DFT results

At the DFT (PBEsol) level, hexagonal Mg1 P1 Pt1 (No. 187) (in the unit cell of MgNiP) shows an ab-plane ρ × λ of 8.320 10⁻¹⁶ Ω m² and a (ρλ)_c of 15.18 10⁻¹⁶ Ω m².
At the r2SCAN+rVV10 level, P6422 TaSi2(0001) on P6/mmm HfB2(0001) shows a W_sep of 4.91 J/m2, a minimum distance across the interface d_min of 2.60 Å and a contact potential difference V_CPD of -0.48 eV.
At the DFT (r2SCAN) level, orthorhombic Ga1 O8 Pa1 V2 (No. 65) shows a mean local plus induced spin moment per V atom of 1 μ_B.
According to hybrid DFT (HSE06), orthorhombic K2 Mg1 O4 Si1 (No. 29) has a net magnetic moment μ of 0.0 μB per atom.
At the DFT (r2SCAN) level, triclinic Al1 Ni1 Zr2 (No. 2) shows a formation energy per atom of -0.5 eV atom⁻¹.
According to hybrid DFT (HSE06), orthorhombic Ga1 Ge4 Mn4 Zn3 (No. 38) (remark: doubtful) has a formation energy per atom of 0.0 eV atom⁻¹.
At the r2SCAN+U level, triclinic Cr2 Li5 O10 V3 (No. 2) shows a per-atom electron population of the occupied Cr(3d) states of 4.1, a band center ε_3d − E_VBM of occupied Cr states of -2.88 eV, a per-atom electron population of the occupied V(3d) states of 3.2, a band center ε_3d − E_VBM of occupied V states of -2.56 eV, a per-atom electron population of the occupied O(2p) states of 5.1 and a band center ε_2p − E_VBM of occupied O states of -4.23 eV.
According to MACE-MPA-0 (machine-learned potential), trirutile zinc tantalate (+1.5% [001] uniaxial strain) has a V/N of 12 Å^3/atom. Experimentally, unstrained ZnTa2O6 (Pbcn) has a volume of 11.32 Å³/atom (diffraction).
According to DFT (r2SCAN), monoclinic Al3 B1 N4 (No. 8) (remark: has imaginary modes) has an electronic contribution to the dielectric constant of 4.46, an index of refraction of 2.11, a birefringence magnitude of 0.034, a normal-incidence reflectance below the band gap of 0.128, an α_el of 9.50 Å³ per formula unit and a highest LO frequency of the IR-active modes of 1022 cm^-1.
According to HSE06 + spin-orbit coupling, holes in the valence band of clinopyroxene magnesium metagermanate (No. 15) has a Seebeck coefficient S at T = 900 K and doping concentration 1e+18 cm⁻³ of 787 μV K⁻¹, a Seebeck coefficient S at T = 900 K and doping concentration 1e+19 cm⁻³ of 588 μV K⁻¹, a Seebeck coefficient S at T = 900 K and doping concentration 1e+20 cm⁻³ of 390 μV K⁻¹ and a Seebeck coefficient S at T = 900 K and doping concentration 1e+21 cm⁻³ of 194 μV K⁻¹.
According to r2SCAN+U, triclinic Bi1 Mn1 O5 V1 (No. 2) has a Bi phonon band center of 106 cm^-1, a Mn phonon band center of 187 cm^-1, a V phonon band center of 412 cm^-1 and an O phonon band center of 409 cm^-1.
According to r2SCAN's bands fitted to HSE06's (with spin-orbit coupling), AlTe (P63/mmc) (temperature: 600, bands: hse06, carriers: holes, doping: 19) has a HSE06+SOC band gap of the bands used of 1.03 eV.
According to r2SCAN+D3(BJ), cubic Al1 F6 Sr1 (No. 225) (+3.6% (001) biaxial strain) has a N(E) within ~0.2 eV of E_F of 1.764 states/eV per atom.
According to PBEsol on HSE06 bands + spin-orbit coupling, holes in the valence band of tetragonal germanium disulphide (GeS2) (No. 122) (remark: The power factor isn't converged with the carriers' mesh of wavevectors) has a μ_drift (∥ a, 300 K) of 26 cm²/Vs and a drift mobility along the c axis at 300 K of 42 cm²/Vs.
At the r2SCAN with HSE06 band edges level, Be_B in orthorhombic BIBO (BiB3O6) (No. 29) (Wyckoff position 4a (0.0, 0.82, 0.08)) (remark: further charges may be stable) shows a (−/0) level relative to the valence band maximum of 1.00 eV and a (−/0) level's depth below the conduction band minimum of 4.37 eV.
According to DFT (r2SCAN), rhombohedral Be4 C1 Mo2 N4 (No. 160) has a net magnetic moment μ of 0.0 μB per atom.
At the DFT (r2SCAN) level, tetragonal Sc1 Tc2 U1 (No. 123) shows a lightness in the CIE L*a*b* color space of 84, a CIELAB a* of -3, a CIELAB b* of 5 and a chroma C* of 6.
According to r2SCAN+rVV10, CsCl-type ThTe (100) on a tetragonal Sr2TiO4 (001) substrate (remark: this method failed a lab check: work of separation) has a W_sep of 2.19 J/m2.
According to r2SCAN+rVV10 with HSE06 band edges, In on As's site in wurtzite InAs (P63mc) has a (0/+) level relative to the valence band maximum of 0.26 eV and a (0/+) level's depth below the conduction band minimum of 0.21 eV.
At the hybrid DFT (HSE06) level, the (001) surface of Ca2SnSe3 (Immm) (ending in half a plane of SnSe over CaSe, from the bulk band edges) shows a surface electron affinity (EA) of 3.4 eV.
At the r2SCAN+rVV10 level, P4mm BaTiO3(110) on Pnma LaCrO3(100) shows a W_sep of 3.31 J/m2, a minimum distance across the interface d_min of 1.97 Å and an interface dipole potential of 0.00 eV.
According to DFT (r2SCAN), tetragonal Ca1 Ga2 Ir1 Pt1 (No. 129) has a theoretical energy band gap of 0.0 eV.
At the DFT (r2SCAN) level, TiVGaC (P-3m1) shows a formation energy per atom of -0.7 eV atom⁻¹.
At the r2SCAN + spin-orbit coupling level, orthorhombic trifluorosulfonium tetrafluoroborate ((SF3)(BF4)) (No. 62) shows a bandgap (r2SCAN, SOC included) of 6.05 eV.
At the DFT (r2SCAN) level, tetragonal Co2 Ir1 Nb2 (No. 127) shows a largest spin magnetic moment in an atom-centered sphere of 1.10 μ_B, an average spin splitting within 1 eV below the valence band maximum of 0.068 eV, a mean spin splitting ⟨ΔE_s⟩ of the empty bands (lowest 1 eV) of 0.058 eV, a max. current spin polarization P_max of 17 % and an energy of the lowest competing magnetic order relative to the lowest altermagnetic order of 21 meV per magnetic atom.
At the DFT (r2SCAN) level, monoclinic Cr2 S4 V1 (No. 8) shows an elastic modulus c46 of 13.0 GPa.
At the r2SCAN+rVV10 level, amorphous Al76Zr24 oxynitride with 40% N (remark: a learned potential made the glass) shows a specific heat capacity in the harmonic approximation at 500 K of 0.786 kJ/(kg K) and a specific heat capacity in the harmonic approximation at 600 K of 0.825 kJ/(kg K).
According to r2SCAN and HSE06, tetragonal Ca1 Cu2 F8 Sr1 (No. 82) has a maximum e_33 over all directions of 0.10 C/m², a max. longitudinal piezo coefficient d of 2.5 pC/N, a max. shear d coefficient of 13.1 pC/N, an abs(d_h) of 0.0 pC/N, a maximum longitudinal piezoelectric voltage coefficient of 35.0 mV m/N and a maximum k_t² of 0.1 %.
At the DFT (r2SCAN) level, RhSn (Pnma) (remark: metallic, and in good metals electrons carry most of the heat) shows a bulk/shear modulus ratio of 2.67, a longitudinal wave velocity of 4.46 km s⁻¹, a shear sound velocity of 2.23 km s⁻¹, a v_m of 2.50 km s⁻¹, a Θ_D of 280 K and a κ_min of 0.70 W/m-K.
According to DFT (r2SCAN), the (10-12) surface of ZrGa2 (P63/mmc) has a WF of 3.7 eV.
At the DFT (r2SCAN) level, trigonal Ac1 Ga1 Np1 O6 (No. 149) shows an effective density of states for holes at T = 300 K of 2.4e+21 cm⁻³, a separation of the two highest valence bands in the VBM spin channel of 0.58 eV and an energy offset to the valence-band maximum of the other spin channel of 0.47 eV.
According to DFT (r2SCAN), rhombohedral Be1 S2 Zn1 (No. 160) has a highest LO frequency of the IR-active modes of 633 cm^-1.